First-principles data

PBE+D3 gives wurtzite LiCl an average high-frequency dielectric constant of 2.447, a long-wavelength index of refraction (isotropic average) of 1.564 and a signed birefringence (nε − nω) of 0.010. Experiment gives LiCl (Fm-3m) a refractive index of 1.662 (at 589.3 nm, immersion method). Experiment gives LiCl (rocksalt, Fm-3m) an electronic permittivity of 2.7 (long-wavelength electronic).

DFT-PBEsol gives orthorhombic HfGeSi2O8 in Pmmm an average high-frequency dielectric constant of 4.217 and a long-wavelength index of refraction (isotropic average) of 2.054.

DFT-PBEsol gives MgHgS2 in P-4m2 (remark: doubtful) an average high-frequency dielectric constant of 6.523 and a long-wavelength index of refraction (isotropic average) of 2.554.

DFT-PBEsol predicts that rhombohedral ordered LiTa0.5Nb0.5O3 in R-3 has an average high-frequency dielectric constant of 5.906, a long-wavelength index of refraction (isotropic average) of 2.430 and a signed birefringence (nε − nω) of 0.110.

DFT-PBEsol gives tetragonal HgNa2I4 in P-42m an average high-frequency dielectric constant of 3.553 and a long-wavelength index of refraction (isotropic average) of 1.885.

DFT-PBEsol predicts that SnCdZnTe3 in P3m1 (remark: doubtful) has an average high-frequency dielectric constant of 10.78 and a long-wavelength index of refraction (isotropic average) of 3.284.

DFT (LDA) gives Mg2TiSiO6 in R3 an average high-frequency dielectric constant of 4.076, a long-wavelength index of refraction (isotropic average) of 2.019 and a signed birefringence (nε − nω) of -0.184.

DFT-PBEsol predicts that SrWS4 in I41/a (remark: doubtful) has an average high-frequency dielectric constant of 6.526 and a long-wavelength index of refraction (isotropic average) of 2.555.

DFT-PBEsol gives fluorite TiO2 in Fm-3m an average high-frequency dielectric constant of 10.03, a long-wavelength index of refraction (isotropic average) of 3.166 and a signed birefringence (nε − nω) of 0.000. Measurements on TiO2 (phase not stated) find a refractive index of 2.9 (at 488 nm, 298 K). Measurements on TiO2 (rutile, P42/mnm) find an electronic permittivity of 7.33 (low temperature) and a size of the birefringence of 0.287 (mean value).

DFT-PBEsol gives cubic ordered Na0.75Li0.25Br in Pm-3m an average high-frequency dielectric constant of 3.050, a long-wavelength index of refraction (isotropic average) of 1.746 and a signed birefringence (nε − nω) of 0.000.

DFT-PBEsol gives tetragonal TlKCl2 in P4/mmm an average high-frequency dielectric constant of 3.309 and a long-wavelength index of refraction (isotropic average) of 1.819.

DFT-PBE gives cubic ordered Cs0.75Li0.25F in Pm-3m an average high-frequency dielectric constant of 2.232, a long-wavelength index of refraction (isotropic average) of 1.494 and a signed birefringence (nε − nω) of 0.000.

DFT-PBEsol gives cubic TiSrO3 in Pm-3m (3 GPa) an average high-frequency dielectric constant of 6.331, a long-wavelength index of refraction (isotropic average) of 2.516 and a signed birefringence (nε − nω) of 0.000. Experiment gives TiSrO3 (cubic perovskite, Pm-3m) at ambient pressure an electronic permittivity of 5.1 (single crystal, ellipsometry) and a refractive index of 2.38 (single crystal, n0). Experiment gives TiSrO3 (phase not stated) at ambient pressure a size of the birefringence of 0.001 (single crystal, 99% 18O-substituted, ferroelectric, approximate low-temperature maximum, zero field, rotating analyzer).

DFT-PBEsol gives tetragonal Al2GaAs2Sb in I-4m2 (remark: doubtful) an average high-frequency dielectric constant of 12.48, an average lattice thermal conductivity at 300 K of 26.84 W/m·K, a lattice contribution to the thermal conductivity normal to the c axis at 300 K of 30.22 W/m·K, a κL along the c axis at 300 K of 20.08 W/m·K, an average κL at 300 K (isotopically pure) of 27.22 W/m·K and a long-wavelength index of refraction (isotropic average) of 3.533.

DFT-PBEsol predicts that Ca3Ga3Sn2GeH3 in R3 (remark: doubtful) has an average high-frequency dielectric constant of 18.18 and a long-wavelength index of refraction (isotropic average) of 4.264.

DFT-PBEsol gives monoclinic ordered Sr0.5Ca0.5Mg2Sb2 in C2/m (remark: doubtful) an average high-frequency dielectric constant of 10.56 and a long-wavelength index of refraction (isotropic average) of 3.249.